Computed values

Crystal	Symmetry	System	Method	Result	observed
Co₃CuSe₄	#121	double counting: fixed, kelvin: 600	PBEsol+DMFT at 600 K with a fixed double counting	magnetic-ion contribution to the states at the poorer edge of the DMFT gap (0 if there is no gap or a wide band sets it) 0.0 %; DMFT average long-lived local moment per Co atom 1.3 μB	-
RuTaGe	#216	-	r²SCAN	total magnetic moment per atom 0.00 Bohr magnetons per atom	-
AuPdLi₂	#123	-	PBEsol	ρ_ph(300 K) along the highest-conductivity axis, with SOC 3.71 μΩ·cm; electrical resistivity anisotropy ratio (max/min) including spin-orbit coupling 1.71; Ziman electron-phonon resistivity at 77 K with SOC 0.71 μΩ·cm; phonon-limited TCR at room temperature with SOC 0.379 % per K; Drude electron collision time at room temperature with spin-orbit effects included 24.8 fs; PBEsol+SOC intraband plasma frequency 6.77 eV	-
InNaSe₂	#166	+2.4% biaxial strain in the (0001) plane	PBEsol	bulk modulus B_0 36 GPa	-
zinc-blende ZnS	F-43m	+0.8% biaxial strain in the (001) plane	r2SCAN+D3(BJ)	theoretical energy band gap 2.71 eV	unstrained ZnS (cubic, F-43m): band gap 3.68 eV (298 K)
Al₈Ni₄Hf	#139	-	r²SCAN	ρ_calc 5.89 g/cm^3; energy relative to competing phases 33 meV/atom; E_coh 4.71 eV/atom; density of states at the Fermi level 0.43 per eV per atom	-
Ti₃Fe₅O₁₂	#1	-	r2SCAN+U	enthalpy of formation -2.35 eV/atom	-
antifluorite lithium telluride	-	-	HSE06@PBE	theoretical energy band gap 3.10 eV	-
2H-AgCoO2	P63/mmc	-	PET-OMat-S (machine-learned potential)	volume 11.2 Å3/atom	-
NaPF6	Fm-3m	+4.5% biaxial strain in the (001) plane, other dimensions held	HSE06@PBE	theoretical lowest direct bandgap 9.472 eV	-
Cd(SeCN)2	P21/c	-	r²SCAN	ρ_calc 3.59 g/cm^3; energy relative to competing phases 413 meV/atom; E_coh 4.23 eV/atom	-
K2LiBAs2	Pmmn	-	r2SCAN+rVV10	enthalpy of formation -0.36 eV/atom	-
Zr₂SrBaO₆	#225	-2.4% biaxial strain in the (001) plane, other dimensions held	rev-vdW-DF2	theoretical lowest direct bandgap 3.406 eV	-
ZnMg₂I₆	#162	-	DD-RSH-CAM with spin-orbit coupling	theoretical energy band gap 4.05 eV	-
cubic PbHfO3	Pm-3m	-	r2SCAN+rVV10	ρ_calc 10.29 g/cm^3; energy relative to competing phases 52 meV/atom; E_coh 6.44 eV/atom	-
HfIr3	Pm-3m	+1.2% biaxial strain in the (001) plane	PBEsol	volume 15.3 Å3/atom	unstrained HfIr3 (Pm-3m): volume 15.13 Å³/atom (diffraction)